PET-OMAD-S (machine-learned potential) run on beta-Sn [I41/amd], +2.4% biaxial strain in the (001) plane, other dimensions held finished: softest optical mode frequency at q = 0 (negative if unstable) = 38.36 cm^-1
GGA-PBE run on rock-salt CaO [Fm-3m] finished: atomic volume = 14.1 A^3/atom; vs experimental value: volume = 13.92 Å³/atom (300 K, diffraction)
r²SCAN+U run on triclinic Mn5Cl12 [P-1] finished: density = 2.97 g/cm3, formation energy with respect to competing phases = 40 meV per atom, density of states at the Fermi energy = 0.37 per eV per atom
GGA-PBEsol run on tetragonal LaIrAsO [P4/nmm] finished: logarithmically averaged phonon energy ħω_log = 13.5 meV, clean-limit London penetration depth = 75 nm, ξ0 (clean limit) = 669 nm, λep⟨(ħω)²⟩ = 157 meV²